{"formula": "triclinic CsAg3Cl6", "sg": "P1, #1", "xc": "hybrid DFT (HSE06)", "calculated bandgap [eV]": 0.11}
{"formula": "orthorhombic MgFePd6", "sg": "Fmm2, #42", "xc": "DFT (r2SCAN)", "calculated bandgap [eV]": 0.00}
{"formula": "Ge2Zn2S3Te", "sg": "Cm", "case": "on the lattice of Ge2Sn2S3Te", "xc": "hybrid DFT (HSE06)", "calculated bandgap [eV]": 1.24}
{"formula": "TiTeSe", "sg": "P3m1", "xc": "optB86b-vdW", "calculated bandgap [eV]": 0.00}
{"formula": "trigonal InAl3P3Sb", "sg": "P3m1, #156", "xc": "PBE0", "calculated bandgap [eV]": 1.70}
{"formula": "tetragonal Hf9Ni11", "sg": "I4/m, #87", "case": "at 4 GPa", "xc": "hybrid DFT (HSE06)", "calculated bandgap [eV]": 0.00}
{"formula": "monoclinic Co2(PO4)Cl", "sg": "C2/c, #15", "xc": "hybrid DFT (HSE06)", "calculated bandgap [eV]": 4.50}
{"formula": "monoclinic zinc metavanadate", "sg": "C2, #5", "case": "+1.5% biaxial strain in the (100) plane", "xc": "hybrid DFT (HSE06)", "calculated bandgap [eV]": 4.08, "expt.": "unstrained ZnV2O6 (C2/m): band gap 2.09 eV (powder, diffuse reflectance)"}
{"formula": "BaY2Bi2O", "sg": "P4/mmm", "xc": "r²SCAN+rVV10", "calculated bandgap [eV]": 0.00}
{"formula": "orthorhombic Ag2SnTe3", "sg": "Imm2, #44", "xc": "hybrid DFT (HSE06)", "calculated bandgap [eV]": 0.00, "expt.": "Ag2SnTe3 (phase not stated): band gap 0.08 eV (thermal gap, transport)"}
{"formula": "orthorhombic AgSnIrS3", "sg": "Cmcm, #63", "xc": "hybrid DFT (HSE06)", "calculated bandgap [eV]": 0.41}
{"formula": "tetragonal MgZnSe2", "sg": "I-42d, #122", "xc": "M06", "calculated bandgap [eV]": 3.74}